Simulation summary

With r²SCAN shifted to the HSE06 gap + spin-orbit coupling, we obtain for Pb3SnTe4 (Pmn21) a zero-frequency electronic refractive index of 4.20, a high-frequency dielectric constant of 17.7, a refractive index n (λ = 589 nm) of 3.74, a birefringence Δn at long wavelengths of 1.466, a birefringence Δn at 589 nm of 0.673 and a direct absorption onset at α = 1 μm⁻¹ of 0.81 eV. When Sn0.25Pb0.75Te (alloy, Fm-3m) is measured, the electronic permittivity is 38 (film, 300 K, infrared reflectivity). Calculations on Sr2Pt5Si4 (Fmmm, orthorhombic) with DFT (r2SCAN) yield an unscreened free-electron (Drude) plasma energy of 3.98 eV, a minimum Drude plasma frequency over polarization directions of 2.85 eV, a lowest plasmon frequency of 16.75 eV, a localised surface plasmon Q factor (−ε_1/ε_2) for 633 nm light of 0.20, an opaque-surface solar absorptance α_sol of 45 % and a daylight transmittance of a 10 nm film of 41 %. With r²SCAN+rVV10 with HSE06 band edges, we obtain for the F_O defect in AuSeO3 (P-1, triclinic) (2i site at (0.39, 0.06, 0.82), in equilibrium with the host's decomposition products) a formation energy for E_F in the middle of the band gap of 1.16 eV. Calculations on SrCaRh4 (F-43m) with DFT (r2SCAN) yield a Rh 4d electron count per atom (filled states) of 8.5 and a rhodium 4d band centre (filled states only, Fermi level at zero) of -2.03 eV. Calculations on Ba3ErSb3 (C2/c) with r²SCAN+rVV10 yield an electron density-of-states effective mass of 0.57 mₑ, an effective density of states for electrons at T = 300 K of 1.1e+19 per cm³, an energy offset of the second conduction band from the first of 0.41 eV, a hole effective mass m_p* of 0.22 mₑ, a valence band DOS mass of 0.23 mₑ and a VB effective density of states at 300 K of 2.8e+18 per cm³. With r²SCAN+U, we obtain for NaCoPO4 (Pnma) a first-neighbor distance r(P–O) of 1.53 angstrom, a first-neighbor distance r(Co–O) of 1.99 angstrom and a first-neighbor distance r(Na–O) of 2.28 angstrom. With DFT (r2SCAN), we obtain for LaNiIr (Imma, orthorhombic) an elastic stiffness C44 of 49.3 GPa, an elastic stiffness C55 of 53.0 GPa and an elastic stiffness C66 of 35.5 GPa. With DFT (r2SCAN), we obtain for MgGaAlO4 (P4122, tetragonal) (remark: signs depend on the cell's orientation) an ionic contribution to the Pockels coefficient r41 of 0.03 pm/V.